DFT results

According to SevenNet-l3i5 (machine-learned potential), V2Ru2CoPt3 (space group Fmmm) has an elastic Debye temperature of 366.2 K. According to DFT (PBEsol), a neutral Se vacancy in a sheet of Ta₅Se₂ (28-atom cell, Se-rich) has a formation energy of 2.54 eV. At the r2SCAN+U level, NpTaO₅ (space group C2/c) shows a magnetic moment of 0.00 μB/atom. According to DFT (r2SCAN), Ba₂LuIrO₆ (space group Fm-3m) has a states at the Fermi level of 0.30 per eV per atom. At the DFT (r2SCAN) level, Cu₂GeS₂Te (space group Imm2) shows a lowest optical phonon at the zone centre (negative if imaginary) of 66.77 cm⁻¹. At the r2SCAN+rVV10 level, C₈H₁₆Cl₂CuHg₂N₈ (space group P-1) shows a sizes of spin moments (with spin-orbit coupling, Cu) of 0.62 μB and a net spin moment (with spin-orbit coupling) of 1.00 μB per formula unit. At the r2SCAN+rVV10 level, amorphous Zr₀.₅₅Si₀.₃₆Ta₀.₀₉O₂.₀₄₅ (remark: a learned potential made the glass; this method failed its lab check; its conductivities tend to be low) shows a Allen-Feldman thermal conductivity (100 K) of 0.397 W/(m K), a Allen-Feldman thermal conductivity (150 K) of 0.546 W/(m K), a Allen-Feldman thermal conductivity (200 K) of 0.653 W/(m K), a Allen-Feldman thermal conductivity (250 K) of 0.730 W/(m K), a Allen-Feldman thermal conductivity (400 K) of 0.863 W/(m K) and a Allen-Feldman thermal conductivity (500 K) of 0.908 W/(m K). According to DFT (r2SCAN), Sr₂AgO₂F (space group R-3m) has a mean Bader basin volume (Ag) of 28.6 Å³, a mean Bader basin volume (Sr) of 18.1 Å³, a mean Bader basin volume (O) of 16.9 Å³ and a mean Bader basin volume (F) of 16.6 Å³. At the r2SCAN+rVV10 level, Zn₃Al₂ (space group I4/mmm) shows a theoretical band gap of 0.00 eV. According to r2SCAN+U, kosmochlor (NaCrSi₂O₆) (at 300 K) has a frequency below which heat is carried in 100 nm grains (50%) of 119 cm-1 and a frequency below which heat is carried in 100 nm grains (90%) of 349 cm-1. At the DFT (r2SCAN) level, Y₄Co₂Zn₃ (space group P2/m) shows a magnetisation of 0.084 T and a spin polarisation at Fermi level of -3 %. According to PET-OMat, harmonic, on a structure that the potential relaxed and DFT didn't, CaFeIn (space group I4/mmm) has a lowest optical phonon at Γ (negative if imaginary) by a learned potential of 7 cm⁻¹, a highest phonon at Γ without the LO shift by a learned potential of 319 cm⁻¹, a lowest phonon among the waves that double the cell (negative if imaginary) by a learned potential of -19 cm⁻¹, a most imaginary phonon (negative, or 0 if there is none) by a learned potential of -19 cm⁻¹ and a top of the phonon spectrum by a learned potential of 319 cm⁻¹. According to r2SCAN+rVV10, Ta₂PdSe₄S₂ (space group C2/m) has an elastic constant (C44) of 17.7 GPa, an elastic constant (C55) of 15.6 GPa, an elastic constant (C66) of 11.3 GPa, an elastic constant (C15) of 5.1 GPa, an elastic constant (C25) of 1.4 GPa and an elastic constant (C35) of 12.9 GPa. According to DFT (r2SCAN), Fr₃LaSb₂O₆ (space group P-3m1) has a hole mass (in the ab plane) of 2.2 m_e and a hole mass (along c) of 1.1 m_e. According to MS1, ScPtAuCu (space group Pmmm) (+2.25% biaxial strain in the (001) plane, other dimensions held) has a density of states within about 0.2 eV of the Fermi level of 0.486 states/eV per atom, a mean Fermi velocity of 5.108 10⁵ m/s, an energy relative to the unstrained cell of 14.59 meV/atom and a mean in-plane stress, positive in tension of 7.465 GPa. At the r2SCAN+U level, Sr₃Fe₂O₅ (space group Cmmm) (remark: has imaginary modes; without LO-TO splitting) shows a highest zone-center phonon of 563 cm-1. At the DFT (PBEsol) level, Pb₆S₅Te (space group C2/m) shows a lowest optical phonon at the zone centre (negative if imaginary) of 16.50 cm⁻¹. According to DFT (r2SCAN), YAl₂GaN₄ (space group Cmmm) (on the lattice of ScAl2GaN4) (remark: doubtful) has a hole mass (harmonic mean over directions) of 0.641 m_e. At the DFT (r2SCAN) level, Cs3Au2O4 (space group C2) shows an energy above hull of 0.0 meV/atom, a cohesive energy of 3.24 eV/atom, a density of 6.60 g/cm³ and a formation energy with spin-orbit coupling of -1.002 eV/atom. At the DFT (r2SCAN) level, alpha-Cu(IO₃)₂ (remark: without LO-TO splitting) shows a highest zone-center phonon of 794 cm-1. At the HSE06+BSE level, AlN (space group P4₂/mnm) (+1% biaxial strain in the (110) plane) shows a refractive index at 589 nm with excitons of 2.173. Experimentally, unstrained AlN (P63mc) has a refractive index of 2.15 (infrared). At the DFT (r2SCAN) level, Mn4CoRu3 (space group P4/mmm) shows a field gradient Vzz (Co) of 0.61 ×10²¹ V/m², a field gradient's asymmetry (Co) of 0.00, a quadrupole coupling size (Co) of 6.17 MHz and a highest NQR line (Co) of 1.32 MHz. According to DFT (PBEsol), RbCrS2 (space group R3m) has a magnetic moment of 0.75 μB/atom. At the DFT (r2SCAN) level, CoCuSb₂ (space group P-3m1) shows a width of hyperbolic range of 0.00 eV and a mean interband ε2 from 800 to 2500 nm of 29. At the DFT (r2SCAN) level, Ti4SnC2As (space group P-6m2) shows a states at the Fermi level of 0.29 per eV per atom. At the hybrid DFT (HSE06) level, Cd₃Zn₂Te₅ (space group I-4m2) shows a theoretical smallest direct gap of 1.668 eV. As measured, Zn0.40Cd0.60Te (alloy, F-43m) has a band gap of 1.84 eV (film, 4.5 K, exciton photoluminescence plus binding energy). According to r2SCAN+U, La₄NiCo₃O₁₂ (space group P-1) has a mean Bader charge (La) of 2.16 e, a mean Bader charge (Ni) of 1.36 e, a mean Bader charge (Co) of 1.63 e and a mean Bader charge (O) of -1.24 e. According to DFT (r2SCAN), ReOs2 (space group Cmcm) has a bulk modulus of 420 GPa. According to r2SCAN+rVV10, Rb₂HgBrCl₃ (space group Immm) has a mean Bader basin volume (Rb) of 30.1 Å³, a mean Bader basin volume (Hg) of 19.1 Å³, a mean Bader basin volume (Br) of 33.9 Å³ and a mean Bader basin volume (Cl) of 36.0 Å³. At the r2SCAN+D3(BJ) level, the (100) surface of NbPd2 (space group I4/mmm) (5.0 Å film) shows a density of states within about 0.2 eV of the Fermi level of 0.621 states/eV per atom. According to DFT (r2SCAN), MgTa₂Ru₃ (space group P4/mmm) has an interband ε2 (3 eV) of 26 and an interband ε2 (5 eV) of 13. At the DFT (LDA) level, CoCu₅ (space group Pm) shows a density of states within about 0.4 eV of the Fermi level of 0.675 states/eV per atom, a spin polarisation near the Fermi level of -43.23 % and a largest spin moment on one atom of 1.300 μB.